Simulation summary

r²SCAN gives GaZn3Ca4 in #166 an average volume per atom of 24.4 A^3/atom.
r²SCAN gives Er2Ni2Pb in Cmmm an average Bader volume of Er of 16.4 Å3, an average Bader volume of Ni of 17.6 Å3 and an average Bader volume of Pb of 32.3 Å3.
PBE0 gives pyrite-type silicon dioxide (1.5 GPa) (remark: without LO-TO splitting) a top zone-centre optical mode of 847 cm⁻¹. As measured, SiO2 (P42/mnm) at ambient pressure has a highest zone-centre phonon of 966.2 cm⁻¹ (Raman).
r2SCAN+U gives NpAlF6 in #225 a total magnetic moment per atom of 0.50 μB/atom.
MACE-MPA-0 (machine-learned potential) gives CuIr in #221 (remark: without LO-TO splitting) a top zone-centre optical mode of 211 cm⁻¹.
r²SCAN gives ScPO4·2H2O in #14 (remark: without LO-TO splitting) a top zone-centre optical mode of 3552 cm⁻¹.
r²SCAN gives tricopper silicide (Cu3Si) in #194 a reflectance at a wavelength of 450 nm of 54 %, a reflectance at a wavelength of 550 nm of 53 %, a reflectance at a wavelength of 633 nm of 41 % and a reflectance at a wavelength of 650 nm of 40 %.
PBEsol predicts that Al2In2B3N7 in #44 has a ΘD (elastic) of 765.0 K.